Computed values

[r²SCAN+U+rVV10] TlMoH2Br8 [P-1]: formation energy from the elements = -0.5 eV per atom
[PBEsol] Mg2Y [Fd-3m]: formation energy from the elements = -0.1 eV per atom [lab value: Mg2Y (P63/mmc): formation enthalpy -36.01 kJ/mol (calorimetry)]
[r²SCAN+rVV10] silicon monotelluride [R-3m]: formation energy from the elements = 0.1 eV per atom
[r²SCAN+rVV10] C17H16BrClN2Pt [P-1]: formation energy from the elements = 0.0 eV per atom
[r2SCAN] Mg3Ag4Zn [I4/mmm]: formation energy from the elements = -0.2 eV per atom
[PBEsol] MoSnS2Te2 [C2] (remark: doubtful: it relaxed to a cell whose proportions differ from the given one's by over 8%): formation energy from the elements = -0.1 eV per atom
[r2SCAN] ZnHfN2 [Pna2_1]: formation energy from the elements = -1.1 eV per atom
[r2SCAN] Ti24N31 [Cmmm]: formation energy from the elements = -1.7 eV per atom
[r2SCAN] InV0.75P0.25O4 [Cmcm], random alloy: formation energy from the elements = -2.3 eV per atom
[r2SCAN] TaSiO4 [P2_1]: formation energy from the elements = -2.9 eV per atom
[optPBE-vdW] Mg2ZrS2O2 [Cm]: formation energy from the elements = -2.3 eV per atom
[LDA] WRe2S2Se4 [P3m1] (remark: doubtful: it includes the strain energy of another functional's geometry): formation energy from the elements = -0.4 eV per atom